Q: What does r2SCAN+rVV10 give for RbICl2 [R-3m]?
A: The largest principal effective mass of holes is 2.04 m_0, the energy separation between the highest and second-highest valence bands at the VBM k-point is 0.98 eV, the smallest splitting between the lowest and next conduction bands near the conduction band minimum is 3.42 eV, the minimum energy spacing between the highest and second-highest valence bands near the band edge is 0.36 eV, the energy separation between the CBM and the opposite-spin conduction band edge is 0.00 eV and the splitting between the spin-up and spin-down valence band maxima is 0.00 eV.

Task: estimate the DFT-LDA result for B2 RhAl [Pm-3m] (in the RhGa lattice).
Answer: electronic density of states near the Fermi level (within about 0.2 eV) 0.311 states/eV per atom and average electron speed at the Fermi level 5.247 10⁵ m/s

Task: estimate the r2SCAN meta-GGA result for Hg3Se [P4/mmm] (wavelength: 633, thickness: 10).
Answer: lowest plasma energy ħω_p over all polarisations 2.02 eV, optical reflectance for 633 nm light 53 %, localized surface plasmon resonance quality factor −ε1/ε2 at 633 nm 0.21, lightness L* 78, a* (+ red, − green) -1 and colour coordinate b* -3

Task: estimate the DFT (PBE) result for c-BN (under biaxial strain of -3% in the (001) plane).
Answer: atomic volume 5.7 Å³ per atom
As measured, unstrained BN (F-43m) has a volume of 5.91 Å³/atom (diffraction).